alpha-Zn₃V₂O₈(110), O-terminated, with half a plane of O and ZnVO beneath by r2SCAN => outer atoms move out from slab middle (O) 0.17 Å
LaPtGe [P-6m2] by r2SCAN => resistivity times mean free path along worst axis 84.9 ×10⁻¹⁶ Ω m²
Y₂CuGa, (110) thin film, film thickness ~7 Å by HSE06 => work function 3.68 eV
Co₂NiPtN [P4/mmm] by r2SCAN => net moment 0.91 μB per atom
α-SnO, Ga_Sn-N_O associate by HSE06 => metastable transition level above valence band (0/-1) 0.60 eV, metastable transition level below conduction band (0/-1) 0.02 eV, metastable transition level above valence band (-1/-2) 0.58 eV, metastable transition level below conduction band (-1/-2) 0.03 eV
Rb₂La₂IrO₇ [R-3c] by r2SCAN => quadrupole coupling size (La) 48.9 MHz, highest NQR line (La) 10.5 MHz
ZrIr [Pm-3m] by r2SCAN => volume 17.9 Å³ per atom [lab value: volume 18.26 Å³/atom (diffraction)]
Ca₂Pd₃Ga [R-3m] by MACE-MPA-0 (machine-learned potential) => bulk modulus 79 GPa
wurtzite-derived CdGeN₂ by HSE06 => computed least direct gap 2.24 eV, computed band gap with spin-orbit coupling 2.24 eV
Hf₃Zr₃MnBi₂ [P-62m] by r2SCAN => states at Fermi level with spin-orbit coupling 0.48 per eV per atom
TiRu₃P₂ [Pmc2₁], neutral point defect V_Ru (site 2 of 3), 24-site supercell, all Δμ = 0 relative to the elemental phases by LDA (remark: doubtful: it includes the strain energy of another functional's geometry) => defect formation energy 2.25 eV
PS₂ [P2₁] by r2SCAN+rVV10 => density 2.37 g/cm³, energy above competing phases 98 meV/atom, cohesive energy 3.35 eV/atom
Na₄Ce₃MnS₈ [R-3m] by r2SCAN => electrons per atom (filled shells, Ce 5d) 1.9, electrons per atom (filled shells, Ce 4f) 1.1, band centre from the Fermi level (filled shells, Ce 4f) -0.74 eV, electrons per atom (filled shells, Mn 3d) 5.3, band centre from the Fermi level (filled shells, Mn 3d) -3.18 eV, electrons per atom (filled shells, S 3p) 4.8
La5Sb3Br [P63/mcm] by r2SCAN => highest phonon energy 22 meV
ReBr₂Cl₂ [Cmmm] by r2SCAN+rVV10 => density 5.52 g/cm³, energy above competing phases 35 meV/atom, cohesive energy 3.33 eV/atom
Ti₂Cu₆B [Fm-3m] by PBEsol => density of states within about 0.2 eV of the Fermi level 1.136 states/eV per atom